Q: What does r²SCAN give for LuSc₅Rh₄ (space group P4/mmm, #123)?
A: The ΔHf is -0.82 eV atom⁻¹.

Q: What does rSCAN give for Au₄InP (space group F-43m, #216) (remark: doubtful: it includes the strain energy of another functional's geometry)?
A: The ΔHf is 0.27 eV atom⁻¹.

Task: estimate the r2SCAN+D4 result for C5H2NBr3Cl2 (space group P1) (no spin).
Answer: ΔHf 0.06 eV atom⁻¹

Task: estimate the PET-MAD-S 1.6 (machine-learned potential) result for AlBN₂ (space group P-4m2, #115).
Answer: ΔHf -1.15 eV atom⁻¹

Q: What does r2SCAN+rVV10 give for AgBiTe2 (space group P3m1)?
A: The ΔHf is -0.17 eV atom⁻¹.

Q: What does PBEsol give for Ti₂Ta₅In (space group P4/mmm, #123)?
A: The ΔHf is -0.08 eV atom⁻¹.

Q: What does r²SCAN give for MgHfAs2 (space group R-3m)?
A: The ΔHf is -0.94 eV atom⁻¹.

Q: What does PET-OMAD-S (machine-learned potential) give for Zr₃NbC₄ (space group Pm-3m, #221)?
A: The ΔHf is -0.89 eV atom⁻¹.

Q: What does LDA give for Cu₄BiSb₃S₈ (space group Pm, #6) (remark: doubtful: it includes the strain energy of another functional's geometry)?
A: The ΔHf is -0.36 eV atom⁻¹.

Q: What does r²SCAN give for In₄PbBi₅ (space group R3m, #160) (nonmagnetic calculation)?
A: The ΔHf is -0.04 eV atom⁻¹.

Task: estimate the r²SCAN result for Pd(BF4)F (space group P4/n).
Answer: ΔHf -2.33 eV atom⁻¹

Q: What does r2SCAN+rVV10 give for ZnNiF₆ (space group P4₂nm, #102)?
A: The ΔHf is -2.07 eV atom⁻¹.

Task: estimate the r²SCAN result for beta-NaGaO₂.
Answer: ΔHf -2.06 eV atom⁻¹

Q: What does PBE give for Cs₂Mn₃Te₄ (space group Ibam, #72)?
A: The ΔHf is -0.59 eV atom⁻¹.

Task: estimate the r²SCAN result for KLi₂Cu₃N₂ (space group C2, #5).
Answer: ΔHf -0.15 eV atom⁻¹

Q: What does PBEsol give for Li₃PtTl (space group R3m, #160)?
A: The ΔHf is -0.37 eV atom⁻¹.

Q: What does LAK give for TiSn₃S₄Te₄ (space group C2/m, #12) (remark: doubtful: it includes the strain energy of another functional's geometry)?
A: The ΔHf is -0.44 eV atom⁻¹.

Task: estimate the r²SCAN result for SrCd₂ (space group Fd-3m, #227).
Answer: ΔHf -0.34 eV atom⁻¹

Task: estimate the r²SCAN result for BaH₂SI₂ (space group Pnma, #62).
Answer: ΔHf -1.14 eV atom⁻¹

Q: What does r²SCAN give for MgNb2O4 (space group C2/m)?
A: The ΔHf is -2.60 eV atom⁻¹.

Task: estimate the HSE06 result for ilmenite-type ZnGeO₃.
Answer: ΔHf -1.64 eV atom⁻¹

Q: What does r2SCAN+rVV10 give for RbAuCl₃ (space group C2/m, #12)?
A: The ΔHf is -1.26 eV atom⁻¹.

Task: estimate the r2SCAN+rVV10 result for ZrO(ClO₂)₂ (space group P4bm, #100).
Answer: ΔHf -1.14 eV atom⁻¹

Task: estimate the PET-OMat-S (machine-learned potential) result for CdZn4Se5 (space group I-4m2).
Answer: ΔHf -0.69 eV atom⁻¹

Q: What does r²SCAN give for TlCdHfF7 (space group Cmcm)?
A: The ΔHf is -3.21 eV atom⁻¹.

Q: What does rev-vdW-DF2 give for SnS (space group Ama2, #40)?
A: The ΔHf is -0.53 eV atom⁻¹.
When SnS (Pnma) is measured, the formation enthalpy is -100 kJ/mol (298 K).

Q: What does r²SCAN give for Pd₈In₂Se (space group P4/mmm, #123)?
A: The ΔHf is -0.45 eV atom⁻¹.

Q: What does PBE give for MgPt₃ (space group Pm-3m, #221)?
A: The ΔHf is -0.58 eV atom⁻¹.
Experiment gives MgPt3 (Pm-3m) a formation enthalpy of -178 kJ/mol, or -0.461 eV per atom (at 298 K, by solution calorimetry).

Q: What does r²SCAN give for PdSiS (space group P213)?
A: The ΔHf is -0.52 eV atom⁻¹.

Q: What does r²SCAN give for Co₃ScO₆ (space group C2/m, #12)?
A: The ΔHf is -1.92 eV atom⁻¹.

Task: estimate the PBEsol result for ErSc₃O₆ (space group Pcca, #54).
Answer: ΔHf -3.65 eV atom⁻¹

Q: What does r²SCAN give for Na₃Au (space group P6₃/mcm, #193)?
A: The ΔHf is -0.14 eV atom⁻¹.